Computed values

Formula, Symmetry, System, measured, Method, Remark, Result
La6Ni4RuAl3Sn, P-6m2, -, -, DFT (r2SCAN), -, states at Fermi level with spin-orbit coupling 0.86 per eV per atom
rhombohedral Sr6Cr9O2S22, "R-3, no. 148", -, -, DFT (r2SCAN), -, field gradient Vzz (Sr) 3.26 ×10²¹ V/m²; field gradient's asymmetry (Sr) 0.34; quadrupole coupling size (Sr) 24.0 MHz; highest NQR line (Sr) 3.97 MHz; field gradient Vzz (O) 2.09 ×10²¹ V/m²; field gradient's asymmetry (O) 0.00
tetragonal TiIrRhAl, "I-4m2, no. 119", -, -, hybrid DFT (HSE06), -, bulk modulus 241 GPa
hexagonal HfFe4B, "P6/mmm, no. 191", -, -, DFT (r2SCAN), -, reflectance (450 nm) 52 %; reflectance (550 nm) 58 %; reflectance (633 nm) 58 %; reflectance (650 nm) 58 %
tetragonal RbCuO, "I4/mmm, no. 139", "(001) face, RbCuO-terminated, with RbCuO beneath", -, DFT (r2SCAN), -, surface energy 0.31 J/m²
tetragonal AgMg2InTe4, "I-42m, no. 121", -, -, DFT (r2SCAN), -, shear modulus 14 GPa; Young's modulus 36 GPa
cubic terbium arsenide (100)/cubic strontium selenide (100) stack, -, -, -, r²SCAN+rVV10, this method failed a lab check: work of separation, work of separation 0.44 J/m²
rhombohedral LaPd2Al, "R-3m, no. 166", -, -, hybrid DFT (HSE06), -, lowest optical phonon at the zone centre (negative if imaginary) 88.18 cm⁻¹
Hf5CrN6, P2/m, "neutral N interstitial, 24-atom cell", -, HLE17, -, density of states within about 0.4 eV of the Fermi level 0.330 states/eV per atom; spin polarisation near the Fermi level 21.33 %; net spin moment of the cell 6.41 μB; largest spin moment on one atom 3.244 μB
orthorhombic CuPS, "Pnma, no. 62", -, -, r²SCAN+rVV10, without scattering by electrons, mean lattice thermal conductivity with one isotope of each element at 300 K by the Boltzmann equation in r2SCAN 11.22 W/(m K)
tetragonal TiRhPtAu, "I-4m2, no. 119", -, -, DFT (r2SCAN), -, mean Bader charge (Ti) 1.62 e; mean Bader charge (Rh) -0.35 e; mean Bader charge (Pt) -0.76 e; mean Bader charge (Au) -0.51 e
rhombohedral K4ZnAs2, "R-3m, no. 166", As_Zn defect, -, r²SCAN+rVV10 with HSE06 band edges, -, zero phonon line (electron capture at charge +1) 1.05 eV; relaxation energy (electron capture at charge +1) 0.43 eV; mean phonon energy (electron capture at charge +1) 22 meV; lower bound on the Huang Rhys factor (electron capture at charge +1) 19.0; classical barrier to nonradiative capture (electron capture at charge +1) 0.23 eV; emission peak if radiative (electron capture at charge +1) 0.63 eV
MgV2S6, C2/m, +1.5% biaxial strain in the (001) plane, -, DFT (r2SCAN), -, lowest optical phonon at the zone centre (negative if imaginary) 84.45 cm⁻¹
tetragonal NaAlSe2, "I4/mcm, no. 140", -, NaAlSe2 (C2/c): volume 24.88 Å³/atom (diffraction), DFT (r2SCAN), -, volume 23.0 Å³ per atom
monoclinic SrLaNiTaO6, "Cm, no. 8", -, -, r²SCAN+U, -, net moment 0.04 μB per atom
triclinic Ca5Y7Al16Cr2Si2O48, "P1, no. 1", -, -, r²SCAN+U, -, effective density of valence states at 300 K 4e+20 per cm³; distance to the next valence band of its spin 0.10 eV; distance to the valence top of the other spin 0.40 eV